Calculated properties

When Cu2SiSe3 (Cc) is measured, the density is 5.237 g/cm³ (β, monoclinic, X-ray density). We ran r²SCANh on Cu<sub>2</sub>SiSe<sub>3</sub> in Cc and found that its calculated direct gap E<sub>g</sub>^dir is 1.38 eV, its calculated E<sub>g</sub> (with SOC) is 1.36 eV, its calculated density is 5.25 g/cm3 and its energy above the lowest-energy combination of other phases is -1 meV per atom. When C8H12N2O4 in P-1 is calculated with r²SCAN+rVV10, the average net Bader charge per C atom is 0.68 e, the average net Bader charge per H atom is 0.18 e, the average net Bader charge per O atom is -1.25 e and the average net Bader charge per N atom is -1.31 e. When holes in beta-LiAl in Fd-3m is calculated with HSE06 + SOC, the maximum S²σ/τ at room temperature is 4.5 ×10¹⁰ W/(m K² s), the maximum S²σ/τ at 600 K is 14 ×10¹⁰ W/(m K² s) and the maximum S²σ/τ at 900 K is 19 ×10¹⁰ W/(m K² s). When In3SbSe2 in I4/mmm is calculated with r²SCAN+rVV10 (remark: metallic, and in good metals electrons carry most of the heat), the ratio of bulk modulus to shear modulus is 2.07, the longitudinal sound velocity v<sub>L</sub> is 3.83 km/s, the transverse sound velocity is 2.07 km/s, the average sound speed v<sub>avg</sub> is 2.31 km/s, the Debye temperature T<sub>D</sub> is 234 K and the minimum lattice thermal conductivity κ<sub>min</sub> is 0.51 W m⁻¹ K⁻¹. We ran r²SCAN on Ag5ScSe4 in C2/m and found that its cell volume per atom is 21.2 Å³ per atom. When the V<sub>Cl</sub> defect in BaSbO<sub>2</sub>Cl in Cmcm (at the allowed chemical potentials that minimize its formation energy) is calculated with r²SCAN with HSE06 band edges, the formation energy E<sub>f</sub> of the defect with charge +1 for a Fermi level at the top of the valence band is -0.93 eV. When the silica(001) (I-42d)/ScAlN<sub>2</sub>(010) [wurtzite (10-10)] interface is calculated with r²SCAN+rVV10, the shortest nearest-neighbour distance across the interface is 1.72 angstrom. We ran r²SCAN on InTi<sub>4</sub>Se<sub>8</sub> in F-43m and found that its shortest Ti–Se distance is 2.51 angstrom and its shortest In–Se distance is 2.57 angstrom. When Li2PtAl2 in R-3m is calculated with r²SCAN, the Drude plasma frequency is 6.90 eV, the rms Fermi velocity ⟨v_F²⟩^(1/2) is 10.4 ×10⁵ m/s, the figure of merit ρ<sub>0λ</sub> is 10.9 ×10⁻¹⁶ Ω m², the min. plasma freq. is 5.42 eV, the maximum Drude plasma frequency is 7.52 eV and the ρλ product along the best axis is 9.23 ×10⁻¹⁶ Ω m². When PtAu<sub>2</sub>Zn<sub>7</sub> in P3m1 is calculated with r²SCAN, the imaginary dielectric function ε<sub>2</sub> (interband only) at 3 eV is 7.3 and the imaginary dielectric function ε<sub>2</sub> (interband only) at 5 eV is 4.3. When BaPt<sub>2</sub>ZnGa in I-4m2 is calculated with r²SCAN, the volume-specific absorption cross-section σ<sub>abs</sub>/V of a small sphere in H₂O (400–700 nm) is 20 μm²/μm³ and the volume-specific absorption cross-section σ<sub>abs</sub>/V of a small sphere in H₂O (700–1350 nm) is 6.6 μm²/μm³. We ran HSE06 on the H<sub>i</sub> defect in Na<sub>3</sub>SbO<sub>3</sub> in I-43m and found that its (+1/0) defect level above the top of the valence band is 2.35 eV, its (+1/0) defect level below the bottom of the conduction band is 1.73 eV, its (0/−1) defect level above the top of the valence band is 2.45 eV and its (0/−1) defect level below the bottom of the conduction band is 1.63 eV. Experimentally, Ag (Fm-3m) has a shear modulus of 30.3 GPa (fcc), a Young's modulus of 82.7 GPa (fcc), a C11 of 123 GPa and a C12 of 90 GPa (fcc, single crystal). When Ag in Fm-3m is calculated with PBEsol, the mean density of states in a window of roughly ±0.2 eV centred on E<sub>F</sub> is 0.262 states/eV per atom, the average Fermi velocity is 14.19 10⁵ m/s, the G<sub>H</sub> is 34.90 GPa, the VRH Young's modulus is 95.40 GPa, the elastic modulus C<sub>11</sub> is 143.8 GPa and the elastic modulus C<sub>12</sub> is 106.8 GPa. When MgAg<sub>2</sub>Sn in P4/mmm is calculated with r²SCAN, the shear modulus of elasticity is 16.8 GPa, the elastic modulus (E) is 46.7 GPa, the Poisson's ratio ν is 0.39, the calculated density is 7.55 g/cm3, the bulk modulus −V(∂P/∂V) is 70.4 GPa and the universal anisotropy index (5G_V/G<sub>R</sub> + K<sub>V</sub>/K<sub>R</sub> − 6) is 4.2. In the lab, Fe2MnSi (Fm-3m) shows an ordered moment of 2.3 μB (L2_1 full Heusler, for Mn, neutron diffraction). When Fe<sub>2</sub>MnSi in Fm-3m is calculated with revTPSS, the Fe spin moment is 0.61 Bohr magnetons and the Mn spin moment is 2.42 Bohr magnetons. We ran r²SCAN on CaFeAl<sub>4</sub> in Pmma and found that its stiffness matrix element C<sub>44</sub> is 73.5 GPa, its stiffness matrix element C<sub>55</sub> is 50.5 GPa and its stiffness matrix element C<sub>66</sub> is 90.0 GPa.